{"formula": "CO4Si", "sg": "I4_1md", "xc": "PBEsol+D3", "m_h* (harmonic average over directions) [m₀]": 1.905}
{"formula": "Al2NP", "sg": "Pmc21", "xc": "DFT-PBE", "m_h* (harmonic average over directions) [m₀]": 0.462}
{"formula": "cubic BaSnO3", "sg": "Pm-3m", "case": "at 20 GPa", "xc": "PW91", "remark": "doubtful", "m_h* (harmonic average over directions) [m₀]": 0.972}
{"formula": "MnPbS2", "sg": "C2/m", "xc": "DFT-PBE", "m_h* (harmonic average over directions) [m₀]": 0.318, "highest spin magnetic moment among all atomic sites [μB]": 4.261}
{"formula": "As3Fe4Nb4Sb", "sg": "P-43m", "xc": "DFT-PBEsol", "m_h* (harmonic average over directions) [m₀]": 0.942, "Voigt–Reuss–Hill shear modulus [GPa]": 98.14, "Hill-averaged Young's modulus [GPa]": 253.2, "highest Γ-point phonon frequency of the simulation cell [1/cm]": 361.6, "E_mix (ref. NbFeSb and NbFeAs, both F-43m) [meV atom⁻¹]": 27.07, "Poisson's ratio ν_H in the Hill approximation": 0.290}
{"formula": "Bi2O2Se", "sg": "I4/mmm", "case": "(001) plane strained biaxially by +2.25%, remaining dimensions unchanged", "xc": "DFT-r2SCAN", "m_h* (harmonic average over directions) [m₀]": 0.521, "expt.": "unstrained Bi2O2Se (I4/mmm): hole mass = 2.41 m_e (single crystal, longitudinal, ARPES)"}
{"formula": "Na3VAs2Cl2", "sg": "Fmm2", "case": "at 0.5 GPa", "xc": "vdW-DF-cx", "m_h* (harmonic average over directions) [m₀]": 0.408}
{"formula": "GeMg8Si3", "sg": "Pm-3m", "xc": "DFT-r2SCAN", "m_h* (harmonic average over directions) [m₀]": 0.240, "E_mix (ref. Mg2Si and Mg2Ge, both Fm-3m) [meV atom⁻¹]": -0.009}
{"formula": "Li8O6Pt", "sg": "R-3", "xc": "DFT (LDA)", "m_h* (harmonic average over directions) [m₀]": 2.341}
{"formula": "BaOSeZn", "sg": "Pm", "case": "(001)-plane biaxial strain: +3%", "xc": "PW91", "m_h* (harmonic average over directions) [m₀]": 0.747}
{"formula": "zinc blende SZn", "xc": "DFT-PBEsol", "m_h* (harmonic average over directions) [m₀]": 0.354, "Voigt–Reuss–Hill shear modulus [GPa]": 34.53, "Hill-averaged Young's modulus [GPa]": 90.66, "elastic stiffness c11 [GPa]": 108.6, "elastic stiffness c12 [GPa]": 66.80, "expt.": "hole mass = 0.59 m_e (zincblende, 300 K), shear modulus = 31.2 GPa (β), Young's modulus = 74.5 GPa (Cleartran grade), C11 = 104.6 GPa (cubic, 293 K), C12 = 62.7 GPa (zinc blende)"}
{"formula": "Br2Cl6TaY", "sg": "P1", "xc": "DFT (LDA)", "remark": "doubtful", "m_h* (harmonic average over directions) [m₀]": 2.201}